formula  symmetry  functional  B0 [GPa]  expt.
Al3CoRe2  P4/mmm, #123  MACE-MPA-0 (machine-learned potential)  221  -
LuNbSe4  P2/c  PET-MAD-S 1.6 (machine-learned potential)  70  -
Mg2Rh3Zn  Cmmm  r2SCAN  146  -
scheelite-type YAsO4  I41/a  r2SCAN  159  bulk modulus 149 GPa (powder, 295 K, synchrotron XRD in a diamond-anvil cell)